Simulation summary

| crystal | symmetry | case | observed | theory | remark | result |
|---|---|---|---|---|---|---|
| HgZnSSe | R3m | -1% biaxial strain in the (0001) plane | - | r²SCANh | - | calculated band-gap energy 0.63 eV |
| NdPt5 | P6/mmm | - | - | r²SCAN | - | bulk elastic modulus 201 GPa |
| HgGa₄Sb₄Te | Imm2 | - | - | r²SCAN+rVV10 | - | ΔH_f -0.19 eV per atom |
| BN (0001) [P6₃/mmc] with a PtCoO₂ (0001) [R3̄m] overlayer | - | - | - | r²SCAN+rVV10 | this method failed a lab check: work of separation | work of separation per unit area 1.26 J/m^2 |
| RuB₄ | Pmmn | - | - | r²SCAN | - | Ru 4d partial density of states at the Fermi level per eV per Ru atom 0.13; B 2p partial density of states at the Fermi level per eV per B atom 0.034 |
| amorphous Ta₁₂.₂Zr₁₀Hf₉.₁O₆₈.₇ | - | - | - | r²SCAN+rVV10 | a learned potential made the glass | density (d) 7.499 g/cm³; Young's modulus 116.433 GPa; mean cation coordination number 6.188; bond length (mean) 2.065 Å; formation energy relative to the pure elements -3.409 eV per atom |
| R-3c AlF3(0001) on C2/c Y2SiO5(11-1) | - | - | - | r²SCAN+rVV10 | - | work of separation per unit area 1.79 J/m^2; minimum atom–atom distance between film and substrate 1.74 Å; potential step due to the interface dipole 3.14 eV |
| K₂NaTcO₄ | I4̄ | - | - | r²SCAN shifted to the HSE06 gap | - | calculated onset–gap separation (E_onset − E_gap) 0.27 eV; energy at which direct absorption first reaches 10 per micrometre 2.42 eV; direct optical absorption coefficient α at λ = 589 nm 0.00 per μm; ideal solar cell efficiency for a 0.5 μm thick absorber with direct absorption only 11.5 % |
| YbRh6As4 | P-6m2 | - | - | r²SCAN | - | real part ε_1 of the complex permittivity for 633 nm light 6.4; imaginary part of the dielectric constant at a wavelength of 633 nm 20 |
| CrSbSe₃ | P2₁/m | - | - | r²SCAN+rVV10 shifted to the HSE06 gap | - | long-wavelength refractive index 3.86; clamped-ion dielectric permittivity ε(∞) 14.9; 589 nm refractive index 3.94; optical birefringence (λ → ∞) 0.630; Δn at 589 nm 0.465; energy at which direct absorption first reaches 1 per micrometre 0.70 eV |
| Fe₃OF₅ | Cmmm | - | - | r²SCAN+U | - | c-axis electron effective mass 25 m_e; a-axis electron effective mass 36 m_e |
| AgGa₂Al₅ | I4/mmm | - | - | r²SCAN | - | colour parameter L* 95; colour parameter a* 0.00; b* (CIELAB color) 0.00; C*_ab 0.00 |
| CuRhSiS₄ | Imma | - | - | r²SCAN | - | shear modulus μ 64.7 GPa; Young's modulus 163 GPa; Poisson's ratio 0.26; theoretical density 4.64 g/cm³; bulk modulus B 115 GPa; universal anisotropy factor A_U 0.24 |
| HfZr₂IrCu₂Al₃ | Amm2 | - | - | r²SCAN | - | elastic stiffness constant C11 201 GPa; elastic stiffness constant C12 124 GPa; elastic stiffness constant C13 115 GPa; elastic stiffness constant C22 227 GPa; elastic stiffness constant C23 91.6 GPa; elastic stiffness constant C33 227 GPa |
| Sc₂PtAs | Amm2 | - | - | r²SCAN | - | 4p orbital population per As atom (occupied states) 4.1; E_F-referenced center of mass of the occupied As 4p partial DOS -3.89 eV |
| Pb₂CrO₄ | I4/mmm | - | - | LDA+U | - | average DOS within approximately ±0.2 eV of the Fermi level 0.285 states/eV per atom; spin polarization ratio near the Fermi energy 97.72 %; max. atomic spin moment m_s 2.222 μB |
| Hg₃H₂As₂O₈ | C2/c | - | - | r²SCAN+rVV10 shifted to the HSE06 gap | - | energy at which direct absorption first reaches 1 per micrometre 3.76 eV; calculated onset–gap separation (E_onset − E_gap) 0.28 eV; energy at which direct absorption first reaches 10 per micrometre 3.91 eV; direct optical absorption coefficient α at λ = 589 nm 0.00 per μm; ideal solar cell efficiency for a 0.5 μm thick absorber with direct absorption only 0.4 % |
| Nb₃Mo | Fm3̄m | - | - | r²SCAN | - | Nb 4d partial density of states at the Fermi level per eV per Nb atom 0.97; Mo 4d partial density of states at the Fermi level per eV per Mo atom 0.78 |
| amorphous SmTaO4 on 4H-SiC | - | - | - | r²SCAN with hybrid band edges | a learned potential made the glass; this method failed a lab check: barrier for electrons; 4f levels left out | barrier height for electrons going from the semiconductor to the insulator 0.351 eV |
| WMoGe₂Si₂ | P4/mmm | - | - | PET-OMAD-S (machine-learned potential) | without LO-TO splitting | top zone-centre optical mode 406 cm-1 |
| NiCo₂Pt | P4/mmm | - | - | DFT-LDA | - | ΔH_f -0.03 eV per atom |
| V | Fd3̄m | - | V (Im-3m): volume 13.86 Å³/atom (diffraction) | r²SCAN | - | atomic volume 13.8 Å3/atom |
| MgCaS₂ | R3̄m | - | - | DFT-LDA | - | ΔH_f -1.95 eV per atom |
| Sc₆Ge₂PTe₃ | C2/m | - | - | r²SCAN | - | bulk elastic modulus 76 GPa |
| Ag2OF2 | C2/m | - | - | r²SCAN | - | distance to the convex hull 63 meV atom⁻¹; cohesive energy per atom 2.94 eV per atom; theoretical density 5.77 g/cm³ |
| EuTl₃ | Pm3̄m | interstitial Tl (Tlᵢ) diffusion, path: the easiest | - | r²SCAN on a learned potential's paths | - | E_m 0.08 eV |
| Y₂MgGeC | P4/mmm | - | - | r²SCAN | - | (ρλ)_max (worst transport axis) 96.0 ×10⁻¹⁶ Ω m² |
| Dy2ReB6 | Pbam | - | - | r²SCAN | - | nearest-neighbour B–B distance 1.73 Å; shortest Re–B bond length 2.36 Å; shortest Dy–B bond length 2.60 Å |
| Si₂(CN₂)N₂ | Aea2 | In at the C position (In_C) | - | r²SCAN with HSE06 band edges | further charges may be stable | 0–0 transition energy for electron capture starting from charge state 0 3.44 eV; mean phonon energy ħω for electron capture at q = 0 72 meV; emission peak energy for radiative electron capture in charge state 0 2.63 eV; emission linewidth at 300 K for electron capture by the 0 charge state 0.60 eV |
| Sc₂MoAl₃ | R3̄m | - | - | r²SCAN | - | main component V_zz of the EFG tensor at Sc 2.77 ×10²¹ V/m²; η_Q(Sc) 0.00; Sc NQCC (absolute value) 14.7 MHz; highest Sc NQR frequency 3.16 MHz; main component V_zz of the EFG tensor at Mo 1.81 ×10²¹ V/m²; η_Q(Mo) 0.01 |
| β-SnWO₄ | - | (201) slab, O-terminated, with O, Sn (out of SnO), O (out of SnO) and SnW beneath | - | r²SCAN | - | E − E_VBM of occupied surface states 0.11 eV; unoccupied surface-state depth (E_c − E_ss) 0.27 eV; half the trace of the surface stress tensor (tensile positive) 0.1 N/m |
| BaZnP₂O₇ | P1̄ | - | - | r²SCAN | - | Fröhlich coupling constant α for electrons 3.24; electron polaron stabilization energy 156 meV; polaronic electron mass 1.1 m_e; α_h 11.5; mean longitudinal optical phonon energy 46 meV |